Computed values

formula & space group & system & experiment & theory & remark & result \\
\hline
BaBr$_6$NiZn & #149 & - & - & PBEsol & - & lowest optical phonon frequency at Γ (imaginary shown as negative) 38.34 cm^-1 \\
AlAs0.4375P0.5625/GaP on GaP(001) & - & - & - & HSE06 + spin-orbit coupling & - & conduction-band offset (GaP minus AlAs$_{0.4375}$P$_{0.5625}$) 0.580 eV; valence-band offset (AlAs$_{0.4375}$P$_{0.5625}$ minus GaP) -0.234 eV; theoretical band gap E$_g$ of AlAs$_{0.4375}$P$_{0.5625}$ 1.872 eV; theoretical band gap E$_g$ of GaP 2.218 eV \\
LaN$_6$Pa$_3$ & #11 & - & - & r2SCAN & - & formation enthalpy -1.88 eV atom⁻¹ \\
AuCa$_2$Y & #99 & - & - & r2SCAN & - & D(E$_F$) 0.69 per eV per atom \\
C$_{14}$H$_8$O$_2$ & #14 & - & - & r²SCAN+rVV10 & - & average Bader charge of C 0.13 e; average Bader charge of H 0.07 e; average Bader charge of O -1.18 e \\
amorphous Fe76Hf16Cr8 & - & - & - & r2SCAN & a learned potential made the glass & harmonic vibrational heat capacity per unit mass at 500 K 0.324 J/g·K; harmonic vibrational heat capacity per unit mass at 600 K 0.326 J/g·K \\
B$_3$H$_{12}$N & #63 & - & - & r2SCAN & - & E$_g$ (r2SCAN, no SOC) 5.94 eV \\
VFeIr2 & P4/mmm & - & - & r2SCAN & - & site-projected magnetic moment of V -1.12 Bohr magnetons; site-projected magnetic moment of Fe 2.86 Bohr magnetons; site-projected magnetic moment of Ir 0.16 Bohr magnetons \\
Hf$_2$SSe$_5$Zr & #8 & +1% biaxial strain in the (001) plane & - & r²SCAN+D3(BJ) & - & lowest optical phonon frequency at Γ (imaginary shown as negative) 56.60 cm^-1 \\
BiCdNpO6 & P-31c & - & - & r2SCAN & - & electron DOS effective mass 48 mₑ; effective density of states in the conduction band at room temperature 8.4e+21 cm⁻³; energy separation to the next conduction band 0.00 eV; effective mass of holes 1.8 mₑ; m*$_{DOS}$,h 5.4 mₑ; VB effective density of states at room temperature 3.1e+20 cm⁻³ \\
GaPt$_5$Ti & #123 & - & - & r2SCAN & - & ω$_p$ (E ∥ a) 4.5 eV; ħω_p,c 3.1 eV \\
InLa$_2$SbTe$_6$ & #8 & - & - & r²SCAN+D3(BJ)-ATM & - & volume 37.2 Å³/atom \\
BiP$_2$RbZn$_4$ & #166 & - & - & r2SCAN & - & volume 23.5 Å³/atom \\
lapieite (CuNiS$_3$Sb) & - & Ni-on-Sb antisite defect (Ni$_\text{Sb}$) & - & r²SCAN with HSE06 band edges & further charges may be stable & free-to-bound emission linewidth at room temperature (electron capture in charge state 0) 0.27 eV \\
Co$_3$GeY$_2$ & #194 & - & - & r2SCAN & - & V$_{zz}$ at the Ge nucleus 4.81 ×10²¹ V/m²; EFG asymmetry parameter η at the Ge site 0.00; absolute value of eQV_zz/h at the germanium nucleus 22.8 MHz; highest-frequency Ge NQR line 3.80 MHz \\
bismuth tantalate (BiTaO$_4$) & #5 & - & BiTaO4 (Pnna): volume 13.72 Å³/atom (diffraction) & PBEsol & - & volume 15.3 Å³/atom \\